First-principles data

Task: estimate the phonons alone in r²SCAN, at 300 K result for rock-salt YS (Fm-3m).
Answer: electron MFP at 300 K from r²SCAN 4.3 nm

Q: What does r2SCAN give for ScAgAuZn (F-43m)?
A: The imaginary part of the interband dielectric function at 3 eV is 8.7 and the imaginary part of the interband dielectric function at 5 eV is 9.9.

Task: estimate the r2SCAN result for the sodium scandium titanium oxide Na2ScTiO4 (P2/m) (+1.6% biaxial strain parallel to (001)).
Answer: d_max from Ti to its first coordination shell 2.111 angstrom and strain perpendicular to the (001) plane -0.850 %

Task: estimate the r²SCAN+rVV10 with HSE06 band edges result for 4H SiC(11-20) on Cm AlGa3N4(010) [wurtzite (11-20)].
Answer: E_v(film) - E_v(substrate) 1.13 eV and E_c(film) - E_c(substrate) 0.541 eV

Q: What does r2SCAN give for neutral antisite Mn on the Rh sublattice (MnRh) (next to 2 Ge and 6 Mn) in manganese rhodium germanide Mn2Rh3Ge (P-3m1) (36-atom simulation cell)?
A: The DOS near E_F (about ±0.4 eV) is 0.324 states/eV per atom, the spin polarization near the Fermi level is 35.25 %, the total magnetic moment per cell is 58.03 μB and the largest atomic spin magnetic moment is 3.872 μB.

Q: What does r2SCAN give for the Cu-Ag-Al compound Cu3AgAl2 (C2/c)?
A: The imaginary part of the interband dielectric function at 3 eV is 11 and the imaginary part of the interband dielectric function at 5 eV is 6.7.

Q: What does r²SCAN+rVV10 give for InTeCl (P21/c)?
A: The incompressibility is 18 GPa.

Q: What does PBEsol give for a (100) slab of lead telluride PbTe3 (P4/nmm) (13.4 Å thick film)?
A: The workfunction is 4.46 eV.

Q: What does r²SCAN+rVV10 give for AgMg(110) on TiB(101) (FeB structure)?
A: The work of separation W_sep is 2.79 J/m2, the metal–substrate work of adhesion W_a (not exceeding 2σ_metal) is 2.18 J/m2, the Young contact angle θ_Y is 0 degrees and the interfacial separation is 1.65 angstrom.

Task: estimate the HSE12s result for cubic perovskite BaMoO3 (uniaxially strained by -0.5% along [001]).
Answer: frequency of the lowest Γ-point optical mode (negative values denote imaginary frequencies) 148.3 cm-1

Q: What does LDA give for GeBr4 (I-42m) (external pressure of 6 GPa)?
A: The cell volume per atom is 24.3 Å³/atom.
In experiments on GeBr4 (P21/c) at ambient pressure, the volume is 34.68 Å³/atom (93 K, diffraction).

Q: What does r²SCAN+rVV10 give for K2ZrAs2S6 (P-3)?
A: The C11 is 82.0 GPa, the C12 is 37.7 GPa, the C13 is 15.6 GPa, the C33 is 45.6 GPa, the C44 is 15.1 GPa and the C14 is 2.9 GPa.

Task: estimate the r²SCAN+U result for PtCrSbO6 (P42nm) (T = 300 K).
Answer: phonon thermal conductivity 35 W/(m·K), lattice thermal conductivity κ_pure of isotopically pure material 35 W/(m·K), lattice thermal conductivity including grain-boundary scattering (100 nm grains) 16 W/(m·K), lattice component of thermal diffusivity 13 mm²/s, C_V/V 2.70 MJ/(m³ K) and heat-capacity-weighted mean anharmonic linewidth relative to frequency (%) 0.51

Q: What does r2SCAN give for the Ti-V compound TiV5 (Cmmm)?
A: The closest V–V contact distance is 2.57 angstrom and the nearest-neighbour Ti–V distance is 2.65 angstrom.

Task: estimate the r2SCAN result for the Sc-Rh-Pd-Zn compound Sc4RhPd2Zn (R-3m).
Answer: cell volume per atom 17.7 Å³/atom

Task: estimate the r2SCAN result for the thallium silver neptunium sulfide TlAgNpS3 (Cmcm).
Answer: hole effective mass along [001] 1.2 m_e, effective hole mass parallel to b 3.9 m_e and hole mass along the a-axis 4.3 m_e